Within a learned potential, quasi-harmonic to first order, on a structure that the potential relaxed and DFT didn't, NiAs-type VP is found to have an orientationally averaged coefficient of linear thermal expansion α at 300 K from a machine-learned interatomic potential of 8.6 ppm/°C, a linear thermal expansivity α averaged over 300–1000 K with a machine-learned force field of 9.7 ppm/°C, an average Grüneisen parameter at 300 K from a machine-learning potential of 1.53, a (∂P/∂T)_V at 300 K from a machine-learned interatomic potential of 4.00 MPa/K, a MLIP-predicted coefficient of thermal expansion αa at 300 K of 11.5 ppm/°C and a linear thermal expansion coefficient along the b axis at 300 K from a machine-learned potential of 11.5 ppm/°C.
Within a learned potential, quasi-harmonic to first order, on a structure that the potential relaxed and DFT didn't, SrOsB4 [Cmmm] is found to have an orientationally averaged coefficient of linear thermal expansion α at 300 K from a machine-learned interatomic potential of 6.3 ppm/°C, a linear thermal expansivity α averaged over 300–1000 K with a machine-learned force field of 7.9 ppm/°C, an average Grüneisen parameter at 300 K from a machine-learning potential of 1.35, a (∂P/∂T)_V at 300 K from a machine-learned interatomic potential of 3.49 MPa/K, a MLIP-predicted coefficient of thermal expansion αa at 300 K of 6.9 ppm/°C and a linear thermal expansion coefficient along the b axis at 300 K from a machine-learned potential of 5.9 ppm/°C.
Within a learned potential, quasi-harmonic to first order, on a structure that the potential relaxed and DFT didn't, Cu2Ge2SiAs4 [I-4m2] is found to have an orientationally averaged coefficient of linear thermal expansion α at 300 K from a machine-learned interatomic potential of 4.8 ppm/°C, a linear thermal expansivity α averaged over 300–1000 K with a machine-learned force field of 5.4 ppm/°C, an average Grüneisen parameter at 300 K from a machine-learning potential of 0.61, a (∂P/∂T)_V at 300 K from a machine-learned interatomic potential of 1.11 MPa/K, a MLIP-predicted coefficient of thermal expansion αa at 300 K of 4.1 ppm/°C and a linear thermal expansion coefficient along the b axis at 300 K from a machine-learned potential of 4.1 ppm/°C.
layered LiCoO2 was studied in a learned potential, quasi-harmonic to first order, on a structure that the potential relaxed and DFT didn't, where its orientationally averaged coefficient of linear thermal expansion α at 300 K from a machine-learned interatomic potential equals 11.2 ppm/°C, its average Grüneisen parameter at 300 K from a machine-learning potential equals 1.40, its (∂P/∂T)_V at 300 K from a machine-learned interatomic potential equals 5.10 MPa/K, its MLIP-predicted coefficient of thermal expansion αa at 300 K equals 8.0 ppm/°C, its linear thermal expansion coefficient along the b axis at 300 K from a machine-learned potential equals 8.0 ppm/°C and its thermal expansion coefficient along the c axis at 300 K from a machine-learned potential equals 17.7 ppm/°C. In experiments on it, the linear thermal expansion coefficient is 13 10⁻⁶/K (polycrystal, 95% dense, 323 to 673 K, dilatometry).
GeTa4O12 [I-4] was studied in PET-OMAD, quasi-harmonic to first order (on a structure that the potential relaxed and DFT didn't), where its orientationally averaged coefficient of linear thermal expansion α at 300 K from a machine-learned interatomic potential equals 1.7 ppm/°C, its linear thermal expansivity α averaged over 300–1000 K with a machine-learned force field equals 2.7 ppm/°C, its average Grüneisen parameter at 300 K from a machine-learning potential equals 0.29, its MLIP-predicted coefficient of thermal expansion αa at 300 K equals 2.7 ppm/°C, its linear thermal expansion coefficient along the b axis at 300 K from a machine-learned potential equals 2.7 ppm/°C and its thermal expansion coefficient along the c axis at 300 K from a machine-learned potential equals -0.5 ppm/°C.
Pd5Ga3 [Pbam] was studied in a learned potential, quasi-harmonic to first order, on a structure that the potential relaxed and DFT didn't, where its orientationally averaged coefficient of linear thermal expansion α at 300 K from a machine-learned interatomic potential equals 13.2 ppm/°C, its linear thermal expansivity α averaged over 300–1000 K with a machine-learned force field equals 13.6 ppm/°C, its average Grüneisen parameter at 300 K from a machine-learning potential equals 2.39, its (∂P/∂T)_V at 300 K from a machine-learned interatomic potential equals 6.61 MPa/K, its MLIP-predicted coefficient of thermal expansion αa at 300 K equals 12.7 ppm/°C and its linear thermal expansion coefficient along the b axis at 300 K from a machine-learned potential equals 10.5 ppm/°C.
Within PET-OMAD, quasi-harmonic to first order (on a structure that the potential relaxed and DFT didn't), Mg3TeO6 [R-3] is found to have an orientationally averaged coefficient of linear thermal expansion α at 300 K from a machine-learned interatomic potential of 9.9 ppm/°C, a linear thermal expansivity α averaged over 300–1000 K with a machine-learned force field of 11.9 ppm/°C, a MLIP-predicted coefficient of thermal expansion αa at 300 K of 10.6 ppm/°C, a linear thermal expansion coefficient along the b axis at 300 K from a machine-learned potential of 10.6 ppm/°C and a thermal expansion coefficient along the c axis at 300 K from a machine-learned potential of 8.5 ppm/°C.
Ir5Zn2B2As [P4/mbm] was studied in a learned potential, quasi-harmonic to first order, on a structure that the potential relaxed and DFT didn't, where its orientationally averaged coefficient of linear thermal expansion α at 300 K from a machine-learned interatomic potential equals 9.6 ppm/°C, its linear thermal expansivity α averaged over 300–1000 K with a machine-learned force field equals 10.2 ppm/°C, its average Grüneisen parameter at 300 K from a machine-learning potential equals 2.46, its (∂P/∂T)_V at 300 K from a machine-learned interatomic potential equals 7.11 MPa/K, its MLIP-predicted coefficient of thermal expansion αa at 300 K equals 7.3 ppm/°C and its linear thermal expansion coefficient along the b axis at 300 K from a machine-learned potential equals 7.3 ppm/°C.